First-principles data

DFT (r2SCAN) run on AlHf3Ti2 (space group Cmmm) finished: d ln M/d ln V = 2.38, K = 104 GPa
DFT (r2SCAN) run on (1 3 1) CuMg5O6 surface (space group C2/m), CuMg5O6 termination above CuMg5O6 finished: onset of empty surface states below the bulk CB edge = 0.31 eV, tensile surface stress τ averaged over in-plane directions = 4.8 N/m
DFT (r2SCAN) run on La2S5Zr (space group Pnma) finished: energy above the hull (EAH) = 0.0 meV per atom, cohesive energy per atom = 5.84 eV per atom, theoretical density = 4.95 g/cm3; vs expt.: density = 5.05 g/cm³
r²SCAN with HSE06 band edges run on ordered Sn0.5Ge0.5O2 (space group I4_1md), Ge-on-Sn antisite defect, under the most favorable growth conditions for the defect finished: formation energy at the VBM for charge state +2 = 0.45 eV, formation energy at the VBM for charge state +1 = -0.45 eV, formation energy at the VBM for charge state 0 = -0.07 eV
r²SCAN+rVV10 run on C12H19NOZn (space group P-1) finished: principal component of the electric field gradient at the nitrogen site = -6.52 ×10²¹ V/m², (Vxx − Vyy)/Vzz at the N site = 0.01, absolute value of eQV_zz/h at the nitrogen nucleus = 3.22 MHz, position of the highest-frequency peak in the nitrogen NQR spectrum = 2.43 MHz, principal component of the electric field gradient at the zinc site = -12.6 ×10²¹ V/m², (Vxx − Vyy)/Vzz at the Zn site = 0.24
DFT (r2SCAN) run on RuScTa (space group I4/mmm) finished: 450 nm reflectance = 54 %, 550 nm reflectance = 51 %, 633 nm reflectance = 55 %, 650 nm reflectance = 55 %
DFT (r2SCAN) run on IrPr2Pt3 (space group R-3m) (remark: 4f moments left out) finished: magnetic moment = 0.0 Bohr magnetons per atom
r²SCAN+rVV10 run on RbAg2ZrBr8 (space group P-1) finished: magnetic moment = 0.0 Bohr magnetons per atom
DFT (r2SCAN) run on Dy14In2O25 (space group P1) finished: theoretical density = 8.12 g/cm3, formation energy ΔEcp relative to the most competing phases = 32 meV per atom
DFT (r2SCAN) run on LaAc3N4 (space group Cmmm) finished: volume-normalized absorption cross section of a small nanosphere in water (400–700 nm) = 7.5 μm²/μm³, volume-normalized absorption cross section of a small nanosphere in water (700–1350 nm) = 4.6 μm²/μm³
r²SCAN+rVV10 run on rock-salt BiLa finished: shear modulus μ = 31.1 GPa, modulus of elasticity = 78.0 GPa, lateral contraction ratio ν = 0.26, theoretical density = 7.94 g/cm3, K = 53.3 GPa, universal anisotropy factor AU = 1.6; vs expt.: bulk modulus = 52 GPa (rock salt (B1), powder, high-pressure synchrotron XRD)
hybrid DFT (HSE06) run on (1 0 1) EuFSbZn surface (space group P4/nmm), 7.7-Å-thick slab (remark: doubtful: it includes the strain energy of another functional's geometry) finished: surface energy = 0.5 J/m^2
r²SCAN+D3(BJ) run on C3NbW2 (space group P-6m2), N-on-C substitution (next to 6 W), 1 out of 12 finished: energy of substitution = -1.6 eV
r²SCAN+rVV10 run on C16H12CuN8 (space group C2/c) finished: mean Bader charge on copper atoms = 1.23 e, mean Bader charge on carbon atoms = 0.57 e, mean Bader charge on nitrogen atoms = -1.41 e, mean Bader charge on hydrogen atoms = 0.08 e
DFT (r2SCAN) run on Pd4ZnGaP (space group P4/mmm) finished: theoretical density = 9.523 g/cm3, average nearest-neighbour interatomic distance = 2.526 angstrom, lattice parameter a = 4.027 angstrom, unit-cell edge length c = 6.362 angstrom, average Zn-site bond length (12 nearest neighbors) = 2.730 angstrom
DFT (r2SCAN) run on chalcopyrite AgGaTe2, strained +3.6% in shear between [100] and [001] (remark: without LO-TO splitting) finished: highest Γ-point phonon frequency = 202 1/cm